{"formula": "LuZr3N4", "sg": "Pm-3m", "xc": "r2SCAN", "softest optical mode frequency at q = 0 (negative if unstable) [cm-1]": 173.7, "average linear CTE at 300 K [ppm/°C]": 6.578, "Grüneisen constant γ at 300 K": 1.789, "Cp at 300 K [J/(mol K)]": 162.32, "standard entropy at 298.15 K [J/(mol K)]": 158.64}
{"formula": "Ba2AuO2F", "sg": "R-3m, #166", "xc": "r2SCAN", "softest optical mode frequency at q = 0 (negative if unstable) [cm-1]": 51.98, "average linear CTE at 300 K [ppm/°C]": 16.69, "Grüneisen constant γ at 300 K": 1.157, "Cp at 300 K [J/(mol K)]": 136.80, "standard entropy at 298.15 K [J/(mol K)]": 218.64}
{"formula": "FeAsS", "sg": "P21/c", "case": "at 4.5 GPa", "xc": "PET-OMAD-S (machine-learned potential)", "softest optical mode frequency at q = 0 (negative if unstable) [cm-1]": 141.9, "average linear CTE at 300 K [ppm/°C]": 7.356, "Grüneisen constant γ at 300 K": 1.444, "Cp at 300 K [J/(mol K)]": 63.63, "standard entropy at 298.15 K [J/(mol K)]": 60.75, "measured": "FeAsS (P21/c) at ambient pressure: linear thermal expansion coefficient 10.3 10⁻⁶/K (300 to 673 K, in situ synchrotron X-ray diffraction); FeAsS (arsenopyrite, P21/c) at ambient pressure: heat capacity 68.44 J/(mol K) (298 K), standard entropy 68.5 J/(mol K) (298 K)"}
{"formula": "AlCu3", "sg": "Pmmm, #47", "xc": "PET-OMAD-S (machine-learned potential)", "softest optical mode frequency at q = 0 (negative if unstable) [cm-1]": 151.3, "average linear CTE at 300 K [ppm/°C]": 15.57, "Grüneisen constant γ at 300 K": 1.954, "Cp at 300 K [J/(mol K)]": 95.12, "standard entropy at 298.15 K [J/(mol K)]": 122.16, "measured": "AlCu3 (phase not stated): heat capacity 96.4 J/(mol K) (298 K)"}
{"formula": "MgSe2", "sg": "Pnnm, #58", "xc": "PBEsol", "softest optical mode frequency at q = 0 (negative if unstable) [cm-1]": 42.36, "average linear CTE at 300 K [ppm/°C]": 9.691, "Grüneisen constant γ at 300 K": 0.888, "Cp at 300 K [J/(mol K)]": 70.77, "standard entropy at 298.15 K [J/(mol K)]": 105.21}
{"formula": "L12 YAl3", "xc": "PBEsol", "softest optical mode frequency at q = 0 (negative if unstable) [cm-1]": 182.7, "average linear CTE at 300 K [ppm/°C]": 13.61, "Grüneisen constant γ at 300 K": 1.640, "Cp at 300 K [J/(mol K)]": 93.72, "standard entropy at 298.15 K [J/(mol K)]": 107.24}
{"formula": "Mg2Cd3Te5", "sg": "I-4m2", "xc": "r2SCAN", "softest optical mode frequency at q = 0 (negative if unstable) [cm-1]": 29.88, "Grüneisen constant γ at 300 K": 0.491, "Cp at 300 K [J/(mol K)]": 240.5, "standard entropy at 298.15 K [J/(mol K)]": 443.5}
{"formula": "Mg2Sc6N", "sg": "Fm-3m, #225", "xc": "PBEsol", "softest optical mode frequency at q = 0 (negative if unstable) [cm-1]": 63.67, "average linear CTE at 300 K [ppm/°C]": 9.685, "Grüneisen constant γ at 300 K": 1.010, "Cp at 300 K [J/(mol K)]": 212.58, "standard entropy at 298.15 K [J/(mol K)]": 253.98}
{"formula": "ZrTiN2", "sg": "Pmmn, #59", "xc": "r2SCAN", "softest optical mode frequency at q = 0 (negative if unstable) [cm-1]": 154.4, "average linear CTE at 300 K [ppm/°C]": 6.871, "Grüneisen constant γ at 300 K": 1.857, "Cp at 300 K [J/(mol K)]": 79.00, "standard entropy at 298.15 K [J/(mol K)]": 71.76}
{"formula": "TiNiAl2", "sg": "P4/mmm, #123", "xc": "r2SCAN", "softest optical mode frequency at q = 0 (negative if unstable) [cm-1]": 161.2, "average linear CTE at 300 K [ppm/°C]": 10.94, "Grüneisen constant γ at 300 K": 1.725, "Cp at 300 K [J/(mol K)]": 91.44, "standard entropy at 298.15 K [J/(mol K)]": 101.64}
{"formula": "scheelite-type KTcO4", "sg": "I41/a", "xc": "PBEsol", "softest optical mode frequency at q = 0 (negative if unstable) [cm-1]": 63.75, "average linear CTE at 300 K [ppm/°C]": 42.71, "Grüneisen constant γ at 300 K": 1.514, "Cp at 300 K [J/(mol K)]": 121.86, "standard entropy at 298.15 K [J/(mol K)]": 162.24, "measured": "heat capacity 123.3 J/(mol K) (298 K), standard entropy 164.8 J/(mol K) (298.15 K, low-temperature calorimetry)"}
{"formula": "LaVO4", "sg": "I4_1/a, #88", "case": "C2/c starting geometry", "xc": "PBEsol", "softest optical mode frequency at q = 0 (negative if unstable) [cm-1]": 105.1, "average linear CTE at 300 K [ppm/°C]": 6.754, "Grüneisen constant γ at 300 K": 1.146, "Cp at 300 K [J/(mol K)]": 115.08, "standard entropy at 298.15 K [J/(mol K)]": 124.56, "measured": "LaVO4 (P21/c): linear thermal expansion coefficient 9.74 10⁻⁶/K (303 to 1173 K, high-temperature powder XRD)"}
{"formula": "BaSrMg4", "sg": "F-43m, #216", "xc": "PET-OMAD-S (machine-learned potential)", "softest optical mode frequency at q = 0 (negative if unstable) [cm-1]": 80.36, "average linear CTE at 300 K [ppm/°C]": 29.21, "Grüneisen constant γ at 300 K": 1.505, "Cp at 300 K [J/(mol K)]": 150.96, "standard entropy at 298.15 K [J/(mol K)]": 251.76}
{"formula": "MgCd2O3", "sg": "P-3m1", "xc": "PBEsol", "softest optical mode frequency at q = 0 (negative if unstable) [cm-1]": 94.21, "average linear CTE at 300 K [ppm/°C]": 12.29, "linear thermal expansivity normal to the c-axis at 300 K [ppm/°C]": 12.79, "linear thermal expansion coefficient parallel to the c axis at 300 K [ppm/°C]": 11.29, "Grüneisen constant γ at 300 K": 1.805, "Cp at 300 K [J/(mol K)]": 131.10}
{"formula": "c-TiS2", "xc": "PBEsol", "softest optical mode frequency at q = 0 (negative if unstable) [cm-1]": 80.36, "average linear CTE at 300 K [ppm/°C]": 15.04, "Grüneisen constant γ at 300 K": 1.210, "Cp at 300 K [J/(mol K)]": 67.74, "standard entropy at 298.15 K [J/(mol K)]": 76.83, "measured": "TiS2 (C6 (CdI2 type), P-3m1): linear thermal expansion coefficient 9.6 10⁻⁶/K (along a, 298 K, near-stoichiometric, slightly Ti-rich); TiS2 (P-3m1): heat capacity 67.9 J/(mol K) (298.15 K), standard entropy 18.73 cal/(mol K) (298.16 K, includes 1.38 cal/mol/K extrapolated below 54 K, low-temperature calorimetry)"}
{"formula": "HfZr3C", "sg": "Pm-3m", "xc": "r2SCAN", "softest optical mode frequency at q = 0 (negative if unstable) [cm-1]": 128.9, "average linear CTE at 300 K [ppm/°C]": 5.288, "Grüneisen constant γ at 300 K": 1.083, "Cp at 300 K [J/(mol K)]": 116.50, "standard entropy at 298.15 K [J/(mol K)]": 165.35}
{"formula": "ZrTaN2", "sg": "P-3m1, #164", "xc": "PET-OMAD-S (machine-learned potential)", "softest optical mode frequency at q = 0 (negative if unstable) [cm-1]": 127.4, "average linear CTE at 300 K [ppm/°C]": 7.203, "linear thermal expansivity normal to the c-axis at 300 K [ppm/°C]": 13.51, "linear thermal expansion coefficient parallel to the c axis at 300 K [ppm/°C]": -5.405, "Grüneisen constant γ at 300 K": 1.998, "Cp at 300 K [J/(mol K)]": 78.88}
{"formula": "cubic Li2S", "xc": "PBEsol", "softest optical mode frequency at q = 0 (negative if unstable) [cm-1]": 334.9, "average linear CTE at 300 K [ppm/°C]": 22.17, "Grüneisen constant γ at 300 K": 1.222, "Cp at 300 K [J/(mol K)]": 63.96, "standard entropy at 298.15 K [J/(mol K)]": 59.25, "measured": "standard entropy 61 J/(mol K) (298 K)"}
{"formula": "ScNiSn", "sg": "F-43m, #216", "xc": "PBEsol", "softest optical mode frequency at q = 0 (negative if unstable) [cm-1]": 172.9, "average linear CTE at 300 K [ppm/°C]": 10.63, "Grüneisen constant γ at 300 K": 1.569, "Cp at 300 K [J/(mol K)]": 73.98, "standard entropy at 298.15 K [J/(mol K)]": 102.18}
{"formula": "TaSi2C3", "sg": "P3m1, #156", "xc": "PBEsol", "softest optical mode frequency at q = 0 (negative if unstable) [cm-1]": 83.44, "average linear CTE at 300 K [ppm/°C]": 2.241, "Grüneisen constant γ at 300 K": 0.617, "Cp at 300 K [J/(mol K)]": 97.44, "standard entropy at 298.15 K [J/(mol K)]": 85.92}
{"formula": "Sr2Rh", "sg": "Fm-3m, #225", "xc": "PBEsol", "softest optical mode frequency at q = 0 (negative if unstable) [cm-1]": 102.0, "average linear CTE at 300 K [ppm/°C]": 18.72, "Grüneisen constant γ at 300 K": 1.452, "Cp at 300 K [J/(mol K)]": 77.13, "standard entropy at 298.15 K [J/(mol K)]": 147.03}
{"formula": "ZrMoSi", "sg": "Pnma", "xc": "r2SCAN", "softest optical mode frequency at q = 0 (negative if unstable) [cm-1]": 131.8, "average linear CTE at 300 K [ppm/°C]": 6.134, "Grüneisen constant γ at 300 K": 1.563, "Cp at 300 K [J/(mol K)]": 67.77, "standard entropy at 298.15 K [J/(mol K)]": 75.60}
{"formula": "Lu3ZrO", "sg": "Pm-3m, #221", "xc": "r2SCAN", "softest optical mode frequency at q = 0 (negative if unstable) [cm-1]": 98.49, "average linear CTE at 300 K [ppm/°C]": 11.54, "Grüneisen constant γ at 300 K": 1.513, "Cp at 300 K [J/(mol K)]": 124.20, "standard entropy at 298.15 K [J/(mol K)]": 198.30}
{"formula": "B11 TiAu", "xc": "PET-OMAD-S (machine-learned potential)", "softest optical mode frequency at q = 0 (negative if unstable) [cm-1]": 106.3, "average linear CTE at 300 K [ppm/°C]": 10.22, "Grüneisen constant γ at 300 K": 1.930, "Cp at 300 K [J/(mol K)]": 47.76, "standard entropy at 298.15 K [J/(mol K)]": 69.46}